Task: estimate the PBE result for the Ti-Cu-Ga compound Ti2CuGa (#123) (remark: doubtful).
Answer: ⟨vF⟩ 2.654 10⁵ m/s

Q: What does PBEsol give for CrB-type calcium monosilicide (pressure: 6 GPa) (remark: doubtful)?
A: The ⟨vF⟩ is 3.423 10⁵ m/s.

Q: What does revPBE give for B32 lithium aluminide (pressure: 15 GPa)?
A: The ⟨vF⟩ is 5.132 10⁵ m/s.

Task: estimate the PBEsol result for NiGaZn2 (P4/mmm) (+1.5% biaxial strain in the (001) plane, other dimensions held) (remark: doubtful).
Answer: ⟨vF⟩ 6.595 10⁵ m/s

Task: estimate the optB88-vdW result for B2 PdCu.
Answer: ⟨vF⟩ 3.786 10⁵ m/s

Q: What does LDA give for HfZrN2 (P-6m2) (remark: doubtful)?
A: The ⟨vF⟩ is 4.855 10⁵ m/s.

Task: estimate the r²SCAN result for TiTaSi2 (titanium tantalum silicide) (#123) (remark: doubtful).
Answer: ⟨vF⟩ 4.928 10⁵ m/s

Q: What does r²SCAN give for 4H-Ag (P63/mmc) (started as P63/mmc) (remark: doubtful)?
A: The ⟨vF⟩ is 14.17 10⁵ m/s and the ΔE vs. FCC is -3.22 meV per atom.

Q: What does r²SCAN give for hcp zinc metal (+2.4% (0001) biaxial strain, out-of-plane dimension fixed)?
A: The ⟨vF⟩ is 13.39 10⁵ m/s, the direction-averaged ωp is 9.067 eV, the free-carrier plasma energy in the ab plane is 7.979 eV, the intraband plasma frequency ωp (E ∥ c) is 10.92 eV, the ρ0λ averaged over transport directions is 9.184 10⁻¹⁶ Ω m² and the resistivity–mean free path product in the basal plane is 10.93 10⁻¹⁶ Ω m².
As measured, unstrained Zn (P63/mmc) has a plasma energy of 10.01 eV and a plasma energy of 10 eV.

Task: estimate the PW91 result for D022 vanadium trialuminide (#139) ((001) plane strained biaxially by +3%).
Answer: ⟨vF⟩ 2.048 10⁵ m/s, strain energy 23.99 meV per atom and average in-plane stress (tensile positive) 7.829 GPa

Task: estimate the PBEsol result for LiPt (P-6m2).
Answer: ⟨vF⟩ 8.708 10⁵ m/s, GH 57.32 GPa, E_Hill 149.9 GPa, C11 313.8 GPa, C12 134.0 GPa and C13 45.58 GPa

Task: estimate the r²SCAN result for the Ti-Co-Cu compound TiCoCu2 (#99).
Answer: ⟨vF⟩ 2.798 10⁵ m/s, direction-averaged ωp 3.556 eV, free-carrier plasma energy in the ab plane 4.143 eV, intraband plasma frequency ωp (E ∥ c) 1.897 eV, ρ0λ averaged over transport directions 15.25 10⁻¹⁶ Ω m² and resistivity–mean free path product in the basal plane 11.26 10⁻¹⁶ Ω m²

Q: What does optB88-vdW give for TiGe (titanium germanide) (#194) (remark: doubtful)?
A: The ⟨vF⟩ is 2.631 10⁵ m/s.

Task: estimate the PBEsol result for Pt3Cu (Pm-3m) (on the lattice of Au3Cu).
Answer: ⟨vF⟩ 3.577 10⁵ m/s, direction-averaged ωp 6.013 eV and ρ0λ averaged over transport directions 7.163 10⁻¹⁶ Ω m²

Task: estimate the r²SCAN result for B2 cobalt monoaluminide (uniaxial [110] strain of +1.5%) (remark: doubtful).
Answer: ⟨vF⟩ 2.904 10⁵ m/s

Task: estimate the PBE result for the Zn-Ga compound ZnGa2 (#225) (remark: doubtful).
Answer: ⟨vF⟩ 13.23 10⁵ m/s

Task: estimate the r2SCAN+rVV10 result for the Cu-Al compound CuAl (#166) (remark: doubtful).
Answer: ⟨vF⟩ 8.062 10⁵ m/s

Task: estimate the AM05 result for B2 AlIr (#221) (pressure: 8 GPa).
Answer: ⟨vF⟩ 4.158 10⁵ m/s, direction-averaged ωp 4.362 eV and ρ0λ averaged over transport directions 23.56 10⁻¹⁶ Ω m²

Q: What does PBEsol give for the Pd-Cu-In compound Pd2CuIn (#187) (using the Ag2CuIn cell parameters)?
A: The ⟨vF⟩ is 5.859 10⁵ m/s, the direction-averaged ωp is 5.578 eV, the free-carrier plasma energy in the ab plane is 5.480 eV, the intraband plasma frequency ωp (E ∥ c) is 5.768 eV, the ρ0λ averaged over transport directions is 10.94 10⁻¹⁶ Ω m² and the resistivity–mean free path product in the basal plane is 10.54 10⁻¹⁶ Ω m².

Q: What does AM05 give for L10 CuNi (#123)?
A: The ⟨vF⟩ is 2.838 10⁵ m/s, the direction-averaged ωp is 5.841 eV, the free-carrier plasma energy in the ab plane is 6.106 eV, the intraband plasma frequency ωp (E ∥ c) is 5.271 eV, the ρ0λ averaged over transport directions is 6.633 10⁻¹⁶ Ω m² and the resistivity–mean free path product in the basal plane is 5.893 10⁻¹⁶ Ω m².

Task: estimate the PBE+SOC result for CsCl-type LiAg (Pm-3m) (remark: doubtful).
Answer: ⟨vF⟩ 8.797 10⁵ m/s

Q: What does PBEsol give for GaInNAs (#156) (remark: doubtful)?
A: The ⟨vF⟩ is 4.506 10⁵ m/s.

Task: estimate the PBEsol result for WMoGe (tungsten molybdenum germanide) (#156).
Answer: ⟨vF⟩ 3.026 10⁵ m/s, direction-averaged ωp 3.978 eV, free-carrier plasma energy in the ab plane 4.300 eV, intraband plasma frequency ωp (E ∥ c) 3.238 eV, ρ0λ averaged over transport directions 12.66 10⁻¹⁶ Ω m² and resistivity–mean free path product in the basal plane 10.76 10⁻¹⁶ Ω m²

Task: estimate the PBEsol result for the Ti-Ta-Cu compound TiTaCu2 (#187) (remark: doubtful).
Answer: ⟨vF⟩ 2.611 10⁵ m/s

Q: What does r²SCAN give for cubic rhenium(VI) oxide?
A: The ⟨vF⟩ is 8.933 10⁵ m/s, the direction-averaged ωp is 5.860 eV and the ρ0λ averaged over transport directions is 13.00 10⁻¹⁶ Ω m².
When ReO3 (Pm-3m) is measured, the plasma energy is 5.5 eV.

Task: estimate the r²SCAN result for L12 Cu3Au (#221) (remark: doubtful).
Answer: ⟨vF⟩ 8.820 10⁵ m/s

Task: estimate the AM05 result for VNbC (vanadium niobium carbide) (#156) (using the TaNbC cell parameters) (remark: doubtful).
Answer: ⟨vF⟩ 2.071 10⁵ m/s

Task: estimate the PBE result for L12 YPt3 (Pm-3m).
Answer: ⟨vF⟩ 3.900 10⁵ m/s

Q: What does TPSS give for SiPt (Pmma) (remark: doubtful)?
A: The ⟨vF⟩ is 6.523 10⁵ m/s.

Q: What does r2SCAN+rVV10 give for L12 ScGa3 (Pm-3m) (remark: doubtful)?
A: The ⟨vF⟩ is 6.327 10⁵ m/s.

Q: What does r²SCAN give for B2 RuTi (#221) (remark: doubtful)?
A: The ⟨vF⟩ is 6.700 10⁵ m/s.

Q: What does PBE give for ZrHfSi2 (zirconium hafnium silicide) (#47) (remark: doubtful)?
A: The ⟨vF⟩ is 3.671 10⁵ m/s.